Simulation summary

[HSE06 hybrid DFT] Pb3C in Cmme: lowest optical phonon at the zone centre (negative if imaginary) = -69.24 cm⁻¹
[r2SCAN meta-GGA] monoclinic Ti4AgS8 in C2/m: resistivity times mean free path along worst axis = 85.1 ×10⁻¹⁶ Ω m²
[HSEsol] MoPt5Cu4 in P4/mmm, (110) surface, 7.8 Å film: computed band gap = 0.0 eV
[HLE17] monoclinic Ge2Te5 in C2/m: mean electron effective mass = 0.09 electron masses
[r2SCAN meta-GGA] orthorhombic OsDy3 in Pnma: elastic constant (C44) = 26.8 GPa, elastic constant (C55) = 42.1 GPa, elastic constant (C66) = 37.4 GPa
[DD-RSH-CAM] rhombohedral LaKTe2 in R-3m, antisite potassium on the lanthanum sublattice (remark: further charges may be stable): transition level above valence band (0/-2) = 0.66 eV, transition level below conduction band (0/-2) = 1.89 eV
[r2SCAN meta-GGA] cubic ZnKRbTe in F-43m: volume = 37 Å³ per atom
[r2SCAN + SOC] tetragonal TlRb4F5 in I4: valence spin splitting = 0.00 meV, conduction spin splitting = 28 meV, conduction spin splitting coefficient α = 0.13 eV Å
[r2SCAN+rVV10 and r2SCAN] tetragonal Ga2CaTe4 in I422 (remark: signs depend on the cell's orientation): piezoelectric strain coefficient (d14) = -1.4 pC/N
[r2SCAN+U] monoclinic Al2CoF9 in C2/m: energy above hull = 34 meV/atom, density = 3.18 g/cm³
[r2SCAN+rVV10] tetragonal Ba3GeS5 in I4/mcm, evaluated at temperature T = 300 K: frequency below which heat is carried (50%) = 36 cm-1, frequency below which heat is carried (90%) = 137 cm-1
[r2SCAN meta-GGA] trigonal VBaTeO6 in P-31c: density = 5.10 g/cm³, energy above competing phases = 55 meV/atom, cohesive energy = 5.12 eV/atom
[r2SCAN + SOC] rhombohedral calcium hafnate in R-3, holes: Seebeck coefficient at 600 K (doping 1e+18 per cm³) = 856 μV/K, Seebeck coefficient at 600 K (doping 1e+19 per cm³) = 658 μV/K, Seebeck coefficient at 600 K (doping 1e+20 per cm³) = 460 μV/K, Seebeck coefficient at 600 K (doping 1e+21 per cm³) = 262 μV/K
[HSE06 hybrid DFT] ScV4Ru5 in P4/mmm, (101) surface, 11.8 Å film (remark: doubtful: it includes the strain energy of another functional's geometry): surface energy = 2.5 J/m²
[a fit to the RPA's screening (on r2SCAN's bands)] GaAl3Te5 in R32: inverse range of the screening = 1.14 Å⁻¹
[r2SCAN meta-GGA] orthorhombic MoV2Si in Ama2: density of states within about 0.2 eV of the Fermi level = 0.701 states/eV per atom
[r2SCAN meta-GGA] tetragonal GaNi3La2Ge4 in P-4m2: colour CIELAB (L*) = 74, colour CIELAB (a*) = 1, colour CIELAB (b*) = 2, colour CIELAB (C*) = 2
[r2SCAN, against HSE06's band edges] orthorhombic MgCu2SiS4 in Pmn2_1, zinc in an interstitial position: defect's donor level, below the conduction-band bottom = 1.37 eV, defect's deepest level, from the nearer band edge = 1.37 eV
[r2SCAN+U] tetragonal RuGaMnO6 in P4_2nm: site moments (Mn) = 2.55 μB, site moments (Ru) = -1.50 μB
[HSE06 hybrid DFT] monoclinic Mn2Li2GeO5 in Cm: computed least direct gap = 2.17 eV
[r2SCAN+rVV10] β-antimony telluride in C2/m: shear modulus = 20.1 GPa, Young's modulus = 52.4 GPa, Poisson ratio = 0.31, density = 6.55 g/cm³, hydrostatic bulk modulus = 44.8 GPa, universal anisotropy index = 11 [expt.: Sb2Te3 (R-3m): shear modulus = 18 GPa (polycrystal, 300 K, resonant ultrasound), Young's modulus = 45 GPa (polycrystal, 300 K, resonant ultrasound); Sb2Te3 (alpha, rhombohedral, R-3m): bulk modulus = 36.1 GPa (powder, equation of state from earlier experiments); Sb2Te3 (trigonal, R-3m): density = 6.47 g/cm³]
[r2SCAN meta-GGA] HfMn2Al5 in I4/mmm: bulk modulus = 104 GPa
[r2SCAN+rVV10] monoclinic CrPdTe4 in P2/m: elastic constant (C11) = 48.3 GPa, elastic constant (C12) = 28.5 GPa, elastic constant (C13) = 36.6 GPa, elastic constant (C22) = 95.8 GPa, elastic constant (C23) = 38.3 GPa, elastic constant (C33) = 93.1 GPa
[r2SCAN with HSE06 band edges] Be on GaP(001) (remark: this method failed a lab check: a barrier's change between two contacts on one III–V crystal; this method failed a lab check: a barrier's change between two nitrides or other such compounds on Si or Ge): electron barrier = 0.980 eV, hole barrier = 1.25 eV
[HSE06 hybrid DFT] 2H-BaNiO3 in P63/mmc, Ni 2p3/2 core level: binding energy from the valence band top = 852.87 eV
[r2SCAN shifted to the HSE06 gap] 15R-ZnS in R3m: onset of direct absorption at 1 per μm = 3.43 eV, computed onset above band gap = 0.03 eV, onset of direct absorption at 10 per μm = 4.66 eV, direct absorption at 589 nm = 0.00 per μm, efficiency of an ideal solar cell 0.5 μm thick by direct absorption = 1.5 %
[BEEF-vdW] orthorhombic Sn4PtIrCaSr in Amm2, +0.5% (001) biaxial strain: density of states within about 0.2 eV of the Fermi level = 0.406 states/eV per atom
[r2SCAN meta-GGA] beta-Gd2B4O9, Mössbauer signal from 155Gd nuclei: mean isomer shift against a source in SmPd3 = 0.60 mm/s
[r2SCAN meta-GGA] rhombohedral CdMgTe2 in R3m: shear modulus = 14 GPa, Young's modulus = 37 GPa
[r2SCAN meta-GGA] trigonal PuScBaO6 in P-31c: bulk over shear modulus = 2.54, longitudinal sound speed = 4.63 km/s, transverse sound speed = 2.35 km/s, mean sound speed = 2.63 km/s, Debye temperature = 307 K, minimum lattice thermal conductivity = 0.80 W/(m K)
[r2SCAN+rVV10] amorphous silicon-arsenic-selenium (21 at.% Si, 46 at.% As and 33 at.% Se) (remark: a learned potential made the glass): mean Born charge (As) = 0.06 e, mean Born charge (Se) = -1.38 e, mean Born charge (Si) = 2.02 e
[r2SCAN meta-GGA] Zr2Co2Ag in Immm, -1.5% biaxial strain in the (001) plane: lattice constant a = 4.198 Å, lattice constant b = 5.198 Å, lattice constant c = 7.475 Å, density = 8.311 g/cm³, mean distance to the nearest neighbour = 2.440 Å, shortest distance from Ag to its first shell of neighbours = 2.589 Å